Compound  Symmetry  System  Method  Remark  Result  measured
orthorhombic antimony(III) selenide  Fdd2  holes  HSE06 + spin-orbit coupling  -  highest power factor over relaxation time (with a coefficient of at least 100 microvolt per K, 300 K) 8.5 ×10¹⁰ W/(m K² s)  -
monoclinic caesium tetrachloroaurate  C2/c  -  r²SCAN+rVV10  -  bulk modulus 14 GPa  -
rhombohedral WSSe  R3m  pressure: 4 GPa  HSE06+D3(BJ)  -  calculated band gap 1.23 eV  WSSe (R3m): optical gap = 1.84 eV (film, 1 layer, photoluminescence band centre)
BiGa2BO6  C2/c  holes  HSE06 + spin-orbit coupling  -  highest power factor over relaxation time (300 K) 8.8 ×10¹⁰ W/(m K² s); highest power factor over relaxation time (600 K) 16 ×10¹⁰ W/(m K² s); highest power factor over relaxation time (900 K) 19 ×10¹⁰ W/(m K² s)  -
InSbTe3  P21/m  -  r²SCAN+rVV10  -  elastic constant (C11) 59.8 GPa; elastic constant (C12) 26.8 GPa; elastic constant (C13) 15.8 GPa; elastic constant (C22) 67.4 GPa; elastic constant (C23) 18.2 GPa; elastic constant (C33) 36.8 GPa  -
monoclinic Na$_{2}$ZrSiO$_{5}$  P2$_{1}$/c  -  r2SCAN  -  energy of formation -2.96 eV per atom  -
orthorhombic niobium monoarsenide  Pnma  -  phonons alone in r²SCAN, at 300 K  -  mean free path of electrons at 300 K in r2SCAN, with any correction for spin-orbit coupling 5.0 nm; phonon-limited resistivity at 300 K in r2SCAN, with any correction for spin-orbit coupling 56.23 μΩ cm  -
Li6CaCeO6  P-31c  -  r2SCAN  -  field gradient Vzz (Li) 0.132 ×10²¹ V/m²; field gradient's asymmetry (Li) 0.78; quadrupole coupling size (Li) 0.128 MHz; highest NQR line (Li) 0.070 MHz; field gradient Vzz (Ca) -1.08 ×10²¹ V/m²; field gradient's asymmetry (Ca) 0.00  -
tetragonal Fe$_{5}$GeB$_{2}$(001) slab  I4/mcm  -  r2SCAN  -  surface energy 1.79 J/m²  -
LaGaTiO5  C2/c  (110) surface, ending in O over LaGaO, from the bulk band edges  r2SCAN  -  surface ionization energy 6.89 eV  -
monoclinic In$_{3}$GaNAs$_{3}$(010) slab  Cm  4.0 Å slab  PET-OMat-S (machine-learned potential)  -  surface energy 0.30 J/m²  -
BaMo2O4  Imma  -  PBEsol  -  net moment 0.00 μB per atom  -
monoclinic NiPt$_{5}$Cu$_{4}$Ga$_{2}$  C2/m  -  LDA  -  volume 12.9 Å³ per atom  -
Ba3Pd3Ga8  Immm  -  r2SCAN  -  electrons per atom (filled shells, Ba 5p) 5.9; band centre from the Fermi level (filled shells, Ba 5p) -13.67 eV; electrons per atom (filled shells, Pd 4d) 9.4; band centre from the Fermi level (filled shells, Pd 4d) -3.17 eV; electrons per atom (filled shells, Ga 4s) 1.2; band centre from the Fermi level (filled shells, Ga 4s) -6.24 eV  -
tetragonal ScAu$_{2}$NiB  P4/mmm  -  HSE06  -  volume 15.1 Å³ per atom  -
tetragonal HfFeGe  I4/mmm  -  r²SCAN + spin-orbit coupling  -  spin magnetisation 0.63 T  -
orthorhombic gallium(III) arsenate  Cmmm  -  TPSSh  -  calculated band gap 2.01 eV  -
orthorhombic Sr$_{2}$NiPt  Amm2  -  r2SCAN  -  field gradient Vzz (Ni) 1.17 ×10²¹ V/m²; field gradient's asymmetry (Ni) 0.07; quadrupole coupling size (Ni) 4.59 MHz; highest NQR line (Ni) 2.29 MHz  -
Ba$_{0.754}$Ca$_{0.246}$O  Fm-3m  random solid solution  r2SCAN  -  mixing energy 69.3 meV/atom; interaction parameter 0.747 eV per shared site; density 5.51 g/cm³; volume above Vegard's law 1.3 %  -
triclinic PtB$_{2}$S$_{4}$O$_{16}$(-111) slab  P-1  top layer O (out of BO), then O, B (out of BO) and 4 O, from the bulk band edges  r²SCAN+rVV10  -  surface electron affinity 4.58 eV  -
trigonal Sb$_{2}$Te(0001) on cubic ceria(111)  -  -  r²SCAN+rVV10 with HSE06 band edges  this method failed a lab check: a barrier's change between two metals on one substrate  electron barrier 1.08 eV; hole barrier 2.40 eV  -
cubic Mg$_{3}$NiO$_{4}$  Pm-3m  neutral O monovacancy (VO), O-rich  r²SCAN+U  -  defect formation energy 6.05 eV  -
tetragonal Ir$_{2}$FeAl  P4/mmm  -  r2SCAN  -  resistivity times mean free path along worst axis 159 ×10⁻¹⁶ Ω m²  -
melilite-type Ba$_{2}$CuGe$_{2}$O$_{7}$(110) slab  -  top layer GeO, then 2 O, from the bulk band edges  r2SCAN  -  surface electron affinity 4.67 eV  -